Simulation summary

Crystal & Symmetry & System & Theory & Result & observed \\
\hline
Si & - & - & PBE & mean Gruneisen parameter ⟨γ⟩ (300 K) 0.497; Cp (300 K) 20.09 J/(mol K); S(298.15 K) 19.45 J/(mol K) & Grüneisen parameter 0.44 (single crystal, 300 K), heat capacity 20 J/(mol K) (at STP), standard entropy 18.8 J/(mol K) (298.15 K, evaluated compilation) \\
Hf$_{2}$ZrSnN & Cmcm & - & PBEsol, quasi-harmonic to first order, at constant pressure & C$_{p}$ at 300 K (PBEsol) 115.0 J/(mol K) & - \\
RbBa$_{3}$Bi$_{2}$H & Imm2 & element: Ba & PET-MAD, harmonic (on a structure that the potential relaxed and DFT didn't) & first phononic band gap edge ratio from a machine-learned interatomic potential (upper/lower, 1 when there is no gap) 4.04; zero-point vibrational energy (ZPVE) from a machine-learning interatomic potential 30.1 meV/atom; vibrational entropy at 298 K by a learned potential 331.8 J/(mol K); lattice specific heat C$_{v}$ at 298 K (harmonic phonons, ML potential) 158.2 J/(mol K); average vibrational frequency of Ba from a machine-learning potential 67 1/cm; single-axis rms vibrational amplitude of barium at 298 K with a machine learning interatomic potential 0.133 Å & - \\
rock-salt RbF & Fm$\bar{3}$m & - & PBEsol & coefficient of linear expansion at 300 K averaged over the three principal axes 34.66 ppm/°C; mean Gruneisen parameter ⟨γ⟩ (300 K) 1.667; Cp (300 K) 50.62 J/(mol K); S(298.15 K) 80.92 J/(mol K) & linear thermal expansion coefficient 27 10⁻⁶/K (rock-salt), Grüneisen parameter 1.41 (298.15 K, thermodynamic), heat capacity 50.5 J/(mol K) (B1, 298.15 K), standard entropy 75 J/(mol K) (cubic, 298 K) \\
Ta$_{2}$NbB$_{6}$ & R$\bar{3}$m & - & PBEsol & coefficient of linear expansion at 300 K averaged over the three principal axes 5.891 ppm/°C; mean Gruneisen parameter ⟨γ⟩ (300 K) 1.830; Cp (300 K) 150.03 J/(mol K); S(298.15 K) 134.01 J/(mol K) & - \\
TaNiB$_{2}$ & Pnma & - & r2SCAN, quasi-harmonic to first order, at constant pressure, with the electrons' part, if any & constant-pressure heat capacity C$_{p}$ at 300 K computed with the r2SCAN functional 74.0 J/(mol K) & - \\
ZnAl$_{7}$ & Fm$\bar{3}$m & - & PBEsol, quasi-harmonic to first order, at constant pressure & C$_{p}$ at 300 K (PBEsol) 194.4 J/(mol K) & - \\
YFe2Ge2 & I4/mmm & double counting: fixed, kelvin: 600 & PBEsol+DMFT at 600 K with a fixed double counting, paramagnetic & gap in the paramagnetic DMFT spectral function 0.0 eV; DMFT mass enhancement 1.9; DMFT Sommerfeld coefficient per mole of formula units 24.4 mJ/(mol K²); DMFT long-time local moment along one axis in the paramagnetic state, maximum over sites 0.8 μ_B; largest DMFT instantaneous local moment m$_{inst}$ along the spin quantisation axis 1.89 μ_B & YFe2Ge2 (I4/mmm): band gap 0 eV (a metal, no gap), Sommerfeld coefficient 100 mJ/(mol K²) (roughly) \\
wurtzite SiC & - & under 4 GPa & PBEsol & S(298.15 K) 16.922 J/(mol K) & SiC (phase not stated) at ambient pressure: standard entropy 16.61 J/(mol K) (298.15 K) \\
cubic ZrAl$_{3}$ & - & - & PBEsol & coefficient of linear expansion at 300 K averaged over the three principal axes 11.29 ppm/°C; mean Gruneisen parameter ⟨γ⟩ (300 K) 1.658; Cp (300 K) 92.24 J/(mol K); S(298.15 K) 100.32 J/(mol K) & ZrAl3 (tetragonal, I4/mmm): linear thermal expansion coefficient 12.1 10⁻⁶/K \\
Ca2SeS & P4/mmm & - & LDA & coefficient of linear expansion at 300 K averaged over the three principal axes 13.40 ppm/°C; mean Gruneisen parameter ⟨γ⟩ (300 K) 1.479; Cp (300 K) 94.92 J/(mol K); S(298.15 K) 122.40 J/(mol K) & - \\
Li$_{6}$TlGe & P4/mmm & at: M & r2SCAN, harmonic, at constant volume & C$_{v}$ (r2SCAN, harmonic, T = 298 K) 175.2 J/(mol K) & - \\
K$_{2}$TaSbO$_{6}$ & C2/m & - & PET-MAD, harmonic (on a structure that the potential relaxed and DFT didn't) & first phononic band gap edge ratio from a machine-learned interatomic potential (upper/lower, 1 when there is no gap) 1.07; zero-point vibrational energy (ZPVE) from a machine-learning interatomic potential 62.6 meV/atom; vibrational entropy at 298 K by a learned potential 226 J/(mol K); lattice specific heat C$_{v}$ at 298 K (harmonic phonons, ML potential) 195 J/(mol K) & - \\
LiBF$_{4}$ & I4$_{1}$/amd & - & a learned potential, harmonic, at constant volume, on a structure that the potential relaxed and DFT didn't & lattice specific heat C$_{v}$ at 298 K (harmonic phonons, ML potential) 105.0 J/(mol K) & - \\
L12 LaSn3 & Pm-3m & - & PET-OMAD-S (machine-learned potential) & lowest zone-center optical phonon frequency (negative if imaginary) 49.65 1/cm; coefficient of linear expansion at 300 K averaged over the three principal axes 16.23 ppm/°C; mean Gruneisen parameter ⟨γ⟩ (300 K) 1.857; Cp (300 K) 100.96 J/(mol K); S(298.15 K) 198.20 J/(mol K) & linear thermal expansion coefficient 18.8 10⁻⁶/K (293 K) \\
AlBAs2 & P-4m2 & - & PBEsol & lowest zone-center optical phonon frequency (negative if imaginary) 117.6 1/cm; coefficient of linear expansion at 300 K averaged over the three principal axes 4.598 ppm/°C; α$_{⊥c}$(300 K) 4.591 ppm/°C; linear thermal expansion coefficient parallel to the c axis at 300 K 4.614 ppm/°C; mean Gruneisen parameter ⟨γ⟩ (300 K) 0.700; Cp (300 K) 81.80 J/(mol K) & - \\